crystal, symmetry, case, experiment, method, remark, result
Cu3Ag2In8, "Cmmm, #65", -, -, r²SCAN, -, d_NN(Cu–In) 2.77 angstrom; d_NN(Ag–In) 2.80 angstrom
InGaN2, "R3m, #160", at 8 GPa, "In0.5Ga0.5N (alloy, wurtzite, P63mc): band gap 1.75 eV (film, 295 K, optical absorption)", HSE, -, calculated direct band gap 1.444 eV
CaNiPb, P4/nmm, -, -, WC, -, average DOS within approximately ±0.2 eV of the Fermi level 0.807 states/eV per atom; arithmetic mean of the Voigt and Reuss shear moduli 22.83 GPa; VRH-averaged elastic modulus E 61.18 GPa; C11 108.6 GPa; C12 44.92 GPa; C13 42.65 GPa
C16H13FN2O2, "P-1, #2", -, -, r2SCAN+rVV10, -, Bader volume averaged over C sites 9.2 Å³; Bader volume averaged over H sites 6.0 Å³; Bader volume averaged over O sites 16.2 Å³; Bader volume averaged over N sites 18.2 Å³; Bader volume averaged over F sites 17.0 Å³
Ni(100)–InSe monolayer interface, -, -, -, r2SCAN+rVV10, the sheet didn't stay whole, ideal work of separation (unrelaxed) 1.84 J/m2; vertical distance between the monolayer and the surface 1.98 angstrom; contact work function 5.04 eV; vacuum level shift on adding the 2D layer -0.477 eV
amorphous Si26C45N7H22 (mass density 2.226 g cm⁻³), -, -, -, r2SCAN+rVV10, a learned potential made the glass; this method failed its lab check; its conductivities tend to be low, κ_AF(300 K) 0.932 W/(m K); thermal diffusivity at 300 K 0.505 mm²/s
Na2HgPb, "F-43m, #216", -, -, r²SCAN, -, C11 36.3 GPa; C12 25.7 GPa; C44 21.2 GPa
Ba2Pt3CuSn4, "P-4m2, #115", -, -, r²SCAN, -, ε_2 at 0.5 eV excluding the intraband (Drude) term 59; ε_2 at 0.75 eV excluding the intraband (Drude) term 40; ε_2 at 1 eV excluding the intraband (Drude) term 28; ε_2 at 1.25 eV excluding the intraband (Drude) term 22; ε_2 at 1.5 eV excluding the intraband (Drude) term 21; ε_2 at 2 eV excluding the intraband (Drude) term 15
Pb2SnSTe2, "I4/mmm, #139", at 1.5 GPa, -, r²SCAN, -, average volume per atom 30.8 A^3/atom
TlUO2(HSeO3)(SeO3), "P2_1/c, #14", -, -, r²SCAN, -, heat of formation -1.65 eV per atom
phosgenite-type Pb2(CO3)Br2, -, -, -, HSE, -, ε_∞ 4.67; refractive index (RI) 2.16; birefringence Δn 0.042; electronic zero-frequency reflectivity R(0) 0.135; electronic polarizability α_e 21.1 Å³ per formula unit
delta-GaSe, -, "Va(Se) center, site 2b at 1/3 2/3 0.61", -, r2SCAN+rVV10 with HSE06 band edges, -, zero-phonon line energy E_ZPL for capture of a hole by the defect with charge -1 1.04 eV; relaxation energy for hole capture in charge state -1 0.39 eV; mean energy of the phonons coupled to hole capture by a centre of charge -1 18 meV; lower limit on the Huang–Rhys factor for hole capture by a center of charge -1 21.5; classical barrier for nonradiative hole capture in charge state -1 0.27 eV; luminescence peak if a centre of charge -1 captures a hole radiatively 0.65 eV